| crystal | space group | case | theory | result | expt. |
|---|---|---|---|---|---|
| LaPb3 | Pm-3m | at 4 GPa | GGA-PBEsol | lowest optical phonon at the zone centre (negative if imaginary) 67.81 cm⁻¹; mean linear thermal expansion coefficient at 300 K 13.11 10⁻⁶/K; mean Grüneisen parameter at 300 K 1.894; heat capacity at constant pressure at 300 K 102.36 J/(mol K); entropy at 298.15 K 204.24 J/(mol K) | LaPb3 (Pm-3m) at ambient pressure: linear thermal expansion coefficient = 17.7 10⁻⁶/K (298 K, thermal expansion measured between 77 and 900 K) |
| ordered Hf$_{0.5}$Ti$_{0.5}$C | P4/mmm, #123 | - | GGA-PBEsol | mean linear thermal expansion coefficient at 300 K 5.942 10⁻⁶/K; mean Grüneisen parameter at 300 K 1.671; heat capacity at constant pressure at 300 K 36.86 J/(mol K); entropy at 298.15 K 32.60 J/(mol K) | - |
| BaIn$_2$Te$_2$ | P$\bar{3}$m1, #164 | element: Ba | PET-MAD, harmonic (on a structure that the potential relaxed and DFT didn't) | ratio of the lowest phonon gap's upper edge to its lower (1 if there is no gap) by a learned potential 1; zero-point energy by a learned potential 13.6 meV per atom; vibrational entropy at 298 K by a learned potential 267.5 J/(mol K); harmonic heat capacity at 298 K by a learned potential 123.0 J/(mol K); mean frequency of Ba's vibrations by a learned potential 81 cm⁻¹; root-mean-square displacement of Ba along one axis at 298 K by a learned potential 0.139 Å | - |
| SrHfSiO$_5$ | C2/c, #15 | - | PBEsol, quasi-harmonic to first order, at constant pressure | heat capacity at constant pressure at 300 K by PBEsol 146.4 J/(mol K) | - |
| Na$_3$Y(BO$_3$)$_2$ | P2$_1$2$_1$2$_1$, #19 | - | PBEsol, quasi-harmonic to first order, at constant pressure, with the electrons' part, if any | heat capacity at constant pressure at 300 K by PBEsol 216 J/(mol K) | - |
| WNiP$_2$ | P6$_3$/mmc, #194 | element: Ni | r2SCAN, harmonic | ratio of the lowest phonon gap's upper edge to its lower (1 if there is no gap) by r2SCAN 1.43; zero-point energy by r2SCAN 48.1 meV per atom; vibrational entropy at 298 K by r2SCAN 96.8 J/(mol K); mean frequency of Ni's vibrations by r2SCAN 187 cm⁻¹; mean force constant of Ni by r2SCAN 132 N/m; root-mean-square displacement of Ni along one axis at 0 K by r2SCAN 0.0411 Å | - |
| cadmium tetraphosphide (CdP4) | P2$_1$/c, #14 | - | r2SCAN, harmonic, at constant volume | harmonic heat capacity at 298 K by r2SCAN 107.0 J/(mol K) | - |
| NaCo₄Se₄ | Pmm2 | double counting: fixed, kelvin: 600 | PBEsol+DMFT at 600 K with a fixed double counting | magnetic ions' share of the states at the poorer edge of the gap by DMFT, taken as 0 if there is no gap or a wide band sets it 0.0 %; electronic heat capacity coefficient by DMFT 97.2 mJ/(mol K²) | - |
| sudburyite (PdSb) | P63/mmc | - | GGA-PBEsol | lowest optical phonon at the zone centre (negative if imaginary) 85.07 cm⁻¹; mean linear thermal expansion coefficient at 300 K 11.54 10⁻⁶/K; thermal expansion coefficient across the c axis at 300 K 11.79 10⁻⁶/K; thermal expansion coefficient along the c axis at 300 K 11.03 10⁻⁶/K; mean Grüneisen parameter at 300 K 2.092; heat capacity at constant pressure at 300 K 50.14 J/(mol K) | - |
| PmDyHg$_2$ | Fm$\bar{3}$m, #225 | - | PBEsol, quasi-harmonic to first order, at constant pressure, with the electrons' part, if any | heat capacity at constant pressure at 300 K by PBEsol 104.4 J/(mol K) | - |
| LaCu$_3$Al$_2$ | Cmmm, #65 | - | r2SCAN, harmonic, at constant volume | harmonic heat capacity at 298 K by r2SCAN 140.4 J/(mol K) | - |
| ordered Ba$_{0.75}$Sr$_{0.25}$F$_2$ | Pm$\bar{3}$m, #221 | - | PET-OMAD-S (machine-learned potential) | mean linear thermal expansion coefficient at 300 K 21.30 10⁻⁶/K; mean Grüneisen parameter at 300 K 1.835; heat capacity at constant pressure at 300 K 72.12 J/(mol K); entropy at 298.15 K 95.22 J/(mol K) | - |
| ZnAl3ZrN5 | R3m | - | a learned potential, harmonic, at constant volume, on a structure that the potential relaxed and DFT didn't | harmonic heat capacity at 298 K by a learned potential 167 J/(mol K) | - |
| Li$_3$V$_2$OF$_7$ | Cm, #8 | - | harmonic phonons (r2SCAN+U, with PBEsol+U's Born charges) | vibrational entropy at 298 K by r2SCAN+U 252 J/(mol K); lowest phonon among the waves that double the cell (negative if imaginary) by r2SCAN+U 43 cm⁻¹; ratio of the lowest phonon gap's upper edge to its lower (1 if there is no gap) by r2SCAN+U 1; highest phonon at Γ without the LO shift by r2SCAN+U 657 cm⁻¹; most imaginary phonon (negative, or 0 if there is none) by r2SCAN+U 0 cm⁻¹; lowest optical phonon at Γ (negative if imaginary) by r2SCAN+U 133 cm⁻¹ | - |
| A15 Ta$_3$Sb | - | - | PBEsol with the coupling to phonons | Sommerfeld coefficient γ 3.61 mJ/(mol K²) | Sommerfeld coefficient = 4.28 mJ/(mol K²) (in a somewhat non-stoichiometric sample, from the heat capacity, on a sintered polycrystal) |
| Gd4O5Se | P-3m1 | - | a learned potential, harmonic, at constant volume, on a structure that the potential relaxed and DFT didn't | harmonic heat capacity at 298 K by a learned potential 213 J/(mol K) | - |
| Ca3Y5P4 | R-3m | element: Ca | PBEsol, harmonic, at constant volume | harmonic heat capacity at 298 K by PBEsol 278 J/(mol K) | - |
| CsCu$_3$Se$_2$ | P$\bar{3}$m1, #164 | element: Cu | PET-OMAD, harmonic (on a structure that the potential relaxed and DFT didn't) | ratio of the lowest phonon gap's upper edge to its lower (1 if there is no gap) by a learned potential 1.2; zero-point energy by a learned potential 23.2 meV per atom; vibrational entropy at 298 K by a learned potential 267.0 J/(mol K); harmonic heat capacity at 298 K by a learned potential 143.4 J/(mol K); mean frequency of Cu's vibrations by a learned potential 133 cm⁻¹; root-mean-square displacement of Cu along one axis at 298 K by a learned potential 0.163 Å | - |
| Nd$_3$MgO | Pm$\bar{3}$m, #221 | - | PET-OMat, quasi-harmonic to first order, at constant pressure, on a structure that the potential relaxed and DFT didn't | heat capacity at constant pressure at 300 K by a learned potential 119.5 J/(mol K) | - |
| Ca$_2$BN$_2$(N$_3$) | R$\bar{3}$m, #166 | - | PET-MAD, harmonic (on a structure that the potential relaxed and DFT didn't) | ratio of the lowest phonon gap's upper edge to its lower (1 if there is no gap) by a learned potential 1.37; zero-point energy by a learned potential 94.5 meV per atom; vibrational entropy at 298 K by a learned potential 159.2 J/(mol K); harmonic heat capacity at 298 K by a learned potential 138.4 J/(mol K) | - |
| NaLiMoO$_4$ | P4$_1$22, #91 | element: Li | r2SCAN, harmonic | ratio of the lowest phonon gap's upper edge to its lower (1 if there is no gap) by r2SCAN 1.74; zero-point energy by r2SCAN 67.0 meV per atom; vibrational entropy at 298 K by r2SCAN 145.6 J/(mol K); mean frequency of Li's vibrations by r2SCAN 263 cm⁻¹; mean force constant of Li by r2SCAN 32 N/m; root-mean-square displacement of Li along one axis at 0 K by r2SCAN 0.1028 Å | - |
| rock-salt MgS | Fm-3m | - | GGA-PBE | mean linear thermal expansion coefficient at 300 K 16.32 10⁻⁶/K; mean Grüneisen parameter at 300 K 1.724; heat capacity at constant pressure at 300 K 46.48 J/(mol K); entropy at 298.15 K 51.94 J/(mol K) | linear thermal expansion coefficient = 14.6 10⁻⁶/K (cubic), heat capacity = 45.6 J/(mol K) (298 K), standard entropy = 50.4 J/(mol K) (298 K) |
| TlPdPSe4 | P42/mnm | element: Tl | a learned potential, harmonic, at constant volume, on a structure that the potential relaxed and DFT didn't | harmonic heat capacity at 298 K by a learned potential 161.0 J/(mol K) | - |
| zinc metavanadate (ZnV2O6) | P$\bar{1}$, #2 | - | r2SCAN, quasi-harmonic to first order, at constant pressure, with the electrons' part, if any | heat capacity at constant pressure at 300 K by r2SCAN 166.5 J/(mol K) | - |